First-principles data

formula	space group	case	theory	remark	result	measured
I-42d ZnGeAs2(110) on F-43m GaP(110)	-	-	r2SCAN+rVV10	not checked against measurements	valence band offset ΔE_v (positive if lower in GaP) 0.53 eV; conduction band offset ΔE_c (positive if lower in GaP) -0.65 eV	-
UY3Cs3Se8	R-3m	-	r2SCAN+rVV10	-	EFG V_zz (Cs) -13.0 ×10²¹ V/m²; EFG asymmetry parameter η at the Cs site 0.50; abs(C_Q) for Cs 1.08 MHz; highest ν_NQR(Cs) 0.225 MHz; EFG V_zz (Y) 1.70 ×10²¹ V/m²; EFG asymmetry parameter η at the Y site 0.19	-
Ir2NiZr	P4/mmm	-	r2SCAN meta-GGA	-	shear modulus G 131 GPa; elastic modulus 334 GPa; Poisson's ratio ν 0.28; calculated density 15.1 g/cm^3; hydrostatic bulk modulus 252 GPa; A_U 0.38	-
VIrAl2	P4/mmm	-	r2SCAN meta-GGA	-	bandgap calculated with spin–orbit coupling (SOC) 0.00 eV	-
Ta5GeB2	I4/mcm	-	r2SCAN meta-GGA	-	volume per atom 14.2 A^3/atom	-
WNaCsCl6	P312	-	SevenNet-0 (machine-learned potential)	without LO-TO splitting	highest optical phonon frequency at Γ 282 cm^-1	-
HfRu(110) [Pm-3m]/Ca2Sn(100) [Pnma] junction	-	-	r2SCAN+rVV10	this method failed a lab check: work of separation	interfacial work of separation 1.72 J/m²	-
LaNi6As4	P-6m2	-	r2SCAN meta-GGA	-	imaginary part of the interband dielectric function at 3 eV 14; imaginary part of the interband dielectric function at 5 eV 9.8	-
PtMnSe4	C2/m	chromium replacing manganese (Cr_Mn), 1 out of 6	r2SCAN+rVV10	not the ground state; doubtful: the moment doesn't fit the electron count, so bands are partly filled on this k-mesh	total spin magnetic moment of the cell 17.74 Bohr magnetons; largest on-site spin moment 3.449 Bohr magnetons	-
C12H18AgN5O3S	Pmn21	-	r2SCAN+rVV10 shifted to the HSE06 gap	-	photon energy hν at the 1 per micron onset of direct absorption 4.60 eV; theoretical onset–gap separation (E_onset − E_gap) 0.11 eV; photon energy hν at the 10 per micron onset of direct absorption 4.65 eV; direct absorption coefficient at 589 nm 0.00 per μm; theoretical maximum power conversion efficiency of a 0.5 μm thick solar cell from direct absorption 0.0 %	-
Zn5Co2Y	Immm	-	r2SCAN meta-GGA	-	elastic modulus c11 118 GPa; elastic modulus c12 68.2 GPa; elastic modulus c13 71.0 GPa; elastic modulus c22 147 GPa; elastic modulus c23 58.8 GPa; elastic modulus c33 145 GPa	-
SnCaSr	Pnma	lanthanum replacing calcium (La_Ca)	DD-RSH-CAM	-	(+1/0) level relative to the valence band maximum 0.61 eV; (+1/0) level's depth below the conduction band minimum 0.00 eV	-
RhSi/AlN(0001) contact	-	-	r2SCAN with HSE06 band edges	this method failed its lab check	barrier height Φ_Bn 2.68 eV; barrier height Φ_Bp 2.93 eV	-
Ru8YLa3P8	P4/mmm	-	r2SCAN meta-GGA	-	imaginary part of the interband dielectric function at 0.5 eV 32; imaginary part of the interband dielectric function at 0.75 eV 18; imaginary part of the interband dielectric function at 1 eV 17; imaginary part of the interband dielectric function at 1.25 eV 12; imaginary part of the interband dielectric function at 1.5 eV 14; imaginary part of the interband dielectric function at 2 eV 13	-
GaHfNbO6	Pna21	-	HSE06 hybrid DFT	-	magnetic moment per atom 0.00 μB per atom	-
wurtz-stannite CdAg2SiS4	-	-	HSE06 hybrid DFT	-	theoretical direct band gap 2.23 eV	band gap 2.56 eV (powder, diffuse reflectance)
W2Ru7Co	P3m1	-	PET-OMat-S (machine-learned potential)	-	volume per atom 14.0 A^3/atom	-
Zn2Pt2Pd3	C2/m	-	r2SCAN meta-GGA	-	volume per atom 14.6 A^3/atom	-
BaNdInO4	P21/c	-	r2SCAN meta-GGA	-	bulk modulus B_0 111 GPa	-
In2ZnCuY	I4mm	at the lattice parameters of YCuZnAl2	r2SCAN meta-GGA	-	DOS near E_F (about ±0.2 eV) 0.338 states/eV per atom	-
GaZn2Ca2	C2/c	-	r2SCAN meta-GGA	-	unscreened Drude plasma frequency ħω_p 3.17 eV; minimum unscreened ħω_p over polarizations 3.03 eV; lowest volume plasmon energy E_p 11.65 eV; plasmonic figure of merit −ε′/ε″ at 633 nm 0.83; solar absorptivity of the opaque material 34 %; daylight transmission at 10 nm thickness 31 %	-
SrTcN3	C2/c	-	r2SCAN shifted to the HSE06 gap	-	theoretical onset–gap separation (E_onset − E_gap) 0.03 eV; photon energy hν at the 10 per micron onset of direct absorption 2.69 eV; direct absorption coefficient at 589 nm 0.00 per μm; theoretical maximum power conversion efficiency of a 0.5 μm thick solar cell from direct absorption 10.2 %	-
ScCu2YTe4	P2/m	-	r2SCAN+rVV10	-	bulk modulus B_0 50 GPa	-
Pa2AsON	P3m1	-	r2SCAN meta-GGA	-	ρ × λ (worst axis) 307 ×10⁻¹⁶ Ω m²; charge-current spin polarization P_j 90 %	-